Calculated properties

rock-salt ScSb [Fm-3m] was studied in GGA-PBEsol, where its average linear thermal expansion coefficient at room temperature equals 11.01 ppm/K, its Gruneisen gamma at room temperature equals 1.475, its isobaric heat capacity C<sub>p</sub> at room temperature equals 48.04 J/(mol K) and its entropy at 298.15 K equals 70.12 J/(mol K).
Within a learned potential, harmonic, on a structure that the potential relaxed and DFT didn't, LaZnSbO [P4/nmm] (element: Sb) is found to have an edge ratio ν<sub>high</sub>/ν<sub>low</sub> of the lowest-lying vibrational band gap predicted by an ML potential (1 for a gapless spectrum) of 1.34, a ZPE (MLIP) of 34.0 meV atom⁻¹, a harmonic lattice entropy at 298 K from ML force field phonons of 137.2 J/(mol K), an average vibrational frequency of Sb from a machine-learning potential of 116 cm^-1 and a MLIP-predicted per-axis RMS thermal displacement of Sb atoms at 298 K of 0.098 Å.
NaCl-type LaTe was studied in PBEsol, harmonic, where its ratio of upper to lower edge frequency of the lowest phonon band gap (PBEsol, 1 if no gap) equals 1.18, its PBEsol zero-point energy equals 19.0 meV atom⁻¹ and its vibrational entropy at 298 K (PBEsol) equals 90.4 J/(mol K).
H1 K1 [Fm-3m, No. 225] was studied in GGA-PBEsol (remark: doubtful), where its average linear thermal expansion coefficient at room temperature equals 36.23 ppm/K, its Gruneisen gamma at room temperature equals 1.134, its isobaric heat capacity C<sub>p</sub> at room temperature equals 39.18 J/(mol K) and its entropy at 298.15 K equals 50.34 J/(mol K). Experimentally, it has a linear thermal expansion coefficient of 36 10⁻⁶/K (300 to 673 K) and a heat capacity of 38 J/(mol K) (298 K).
Within GGA-PBEsol, Mo1 Nb1 [Cmme, No. 67] is found to have a lowest Γ-point phonon frequency excluding acoustic modes (imaginary reported as negative) of 108.4 cm^-1, an average linear thermal expansion coefficient at room temperature of 5.709 ppm/K, a Gruneisen gamma at room temperature of 1.627, an isobaric heat capacity C<sub>p</sub> at room temperature of 47.74 J/(mol K) and an entropy at 298.15 K of 58.90 J/(mol K).
Within PBEsol, quasi-harmonic to first order, at constant pressure, with the electrons' part, if any, Au1 Cd1 Ho1 [P-62m, No. 189] is found to have an isobaric heat capacity C<sub>p</sub> at room temperature (PBEsol) of 76.2 J/(mol K).
layered LiCoO2 was studied in PET-OMAD-S (machine-learned potential), where its lowest Γ-point phonon frequency excluding acoustic modes (imaginary reported as negative) equals 245.7 cm^-1, its average linear thermal expansion coefficient at room temperature equals 12.61 ppm/K, its CTE perpendicular to c at room temperature equals 9.436 ppm/K, its α<sub>c</sub> at room temperature equals 18.96 ppm/K, its Gruneisen gamma at room temperature equals 1.494 and its isobaric heat capacity C<sub>p</sub> at room temperature equals 73.44 J/(mol K). In experiments on LiCoO2 (R-3m), the linear thermal expansion coefficient is 13 10⁻⁶/K (polycrystal, 95% dense, 323 to 673 K, dilatometry) and the heat capacity is 71.56 J/(mol K) (298.15 K, adiabatic calorimetry).
Within a learned potential, quasi-harmonic to first order, at constant pressure, on a structure that the potential relaxed and DFT didn't, Cd4 Tm2 Zn3 [C2/m, No. 12] is found to have a heat capacity at constant pressure at 300 K by a learned potential of 226.8 J/(mol K).
Within PBEsol, harmonic, ZrAs2 [P4/nmm] is found to have a ratio of upper to lower edge frequency of the lowest phonon band gap (PBEsol, 1 if no gap) of 1, a PBEsol zero-point energy of 31.0 meV atom⁻¹ and a vibrational entropy at 298 K (PBEsol) of 96.9 J/(mol K).
2H-Ge (under an applied pressure of 6 GPa) was studied in PET-OMAD-S (machine-learned potential), where its lowest Γ-point phonon frequency excluding acoustic modes (imaginary reported as negative) equals 47.79 cm^-1, its average linear thermal expansion coefficient at room temperature equals 5.860 ppm/K, its CTE perpendicular to c at room temperature equals 8.913 ppm/K, its α<sub>c</sub> at room temperature equals -0.246 ppm/K, its Gruneisen gamma at room temperature equals 0.872 and its isobaric heat capacity C<sub>p</sub> at room temperature equals 22.94 J/(mol K). Experimentally, Ge (Fd-3m) at ambient pressure has a linear thermal expansion coefficient of 5.6 10⁻⁶/K (273 to 373 K) and a Grüneisen parameter of 0.72 (298 K). Experimentally, Ge (cubic, Fd-3m) at ambient pressure has a linear thermal expansion coefficient of 6.1 10⁻⁶/K, a linear thermal expansion coefficient of 5.7 10⁻⁶/K and a heat capacity of 23.4 J/(mol K) (single crystal).
Within PBEsol, harmonic, at constant volume, As1 Na1 Rb2 [Cmcm, No. 63] (element: Na) is found to have a constant-volume heat capacity at 298 K (PBEsol, harmonic approximation) of 98.0 J/(mol K).
Au1 In1 O2 [P6<sub>3</sub>/mmc, No. 194] was studied in GGA-PBEsol, where its entropy at 298.15 K equals 108.68 J/(mol K).